DFT-HSE06 run on Ti₂Pt₆CuAg₃ (Cm) finished: DOS within ~0.4 eV of E_F = 0.318 states/eV per atom, alloy formation enthalpy from the Cmmm parent compounds TiPt₃Ag₂ and TiPt₃Cu₂ = 15.28 meV per atom
r²SCANh run on lithium ditungstate (Li₂W₂O₇) (C2) finished: net magnetic moment μ = 0.0 μ_B/atom
DFT-HSE06 run on tin dioxide (SnO₂) (Ama2) finished: average volume per atom = 24 Å3/atom [experiment: SnO2 (P42/mnm): volume 11.92 Å³/atom (diffraction)]
r²SCAN+rVV10 run on Li₂BaSb₂ (I4/mmm), 121Sb Mössbauer effect finished: Sb isomer shift relative to InSb = 0.88 mm/s, e²qQ for Sb = -19.51 mm/s, EFG tensor eigenvalue V_zz for Sb = 44.5 ×10²¹ V/m², η of the EFG at Sb = 0.00
r²SCAN+U run on BaCu₂CdF₈ (I422) finished: EFG tensor eigenvalue V_zz for Ba = 12.4 ×10²¹ V/m², η of the EFG at Ba = 0.00, magnitude of the Ba quadrupole coupling constant = 71.0 MHz, highest zero-field quadrupole resonance frequency of the Ba nuclei = 35.5 MHz, EFG tensor eigenvalue V_zz for Cu = -15.3 ×10²¹ V/m², η of the EFG at Cu = 0.05
DFT-r2SCAN run on SrPbCu₂As₂ (P3̄m1), on the lattice of SrCaCu2As2 finished: nearest-neighbor distance averaged over all atoms = 2.666 angstrom, mean Pb-site bond distance (CN = 12) = 3.155 angstrom
DFT-r2SCAN run on CaYCu₂ (Amm2) finished: elastic stiffness C11 = 75.6 GPa, elastic stiffness C12 = 50.3 GPa, elastic stiffness C13 = 52.3 GPa, elastic stiffness C22 = 65.0 GPa, elastic stiffness C23 = 40.0 GPa, elastic stiffness C33 = 55.5 GPa
DFT-r2SCAN run on RhMn₃Te₈ (R3̄m), two-dimensional (2D) nanosheet, 2 layers finished: DOS within ~0.2 eV of E_F = 0.353 states/eV per atom, spin polarization P close to the Fermi level = 46.00 %, maximum local spin moment = 3.573 μ_B
DFT-r2SCAN run on Pd₅Pt (P6̄m2) finished: shortest Pd–Pd distance = 2.74 angstrom, shortest Pt–Pt distance = 2.74 angstrom
DFT-r2SCAN run on W₂Ru₅GaB₂ (P4/mbm) finished: absorption cross section per unit volume of a small sphere in water from 400 to 700 nm = 8.6 μm²/μm³, absorption cross section per unit volume of a small sphere in water from 700 to 1350 nm = 2.6 μm²/μm³
r²SCAN+U run on perovskite HoVO₃, at 300 K finished: median phonon mean free path for heat conduction = 56 nm, median speed of heat-carrying phonons = 2.9 km s⁻¹, median relaxation time τ of the heat carriers = 17 ps
DFT-r2SCAN run on LaCuSi₂ (Cmcm) finished: magnitude of the Cu quadrupole coupling constant = 6.91 MHz, highest zero-field quadrupole resonance frequency of the Cu nuclei = 3.46 MHz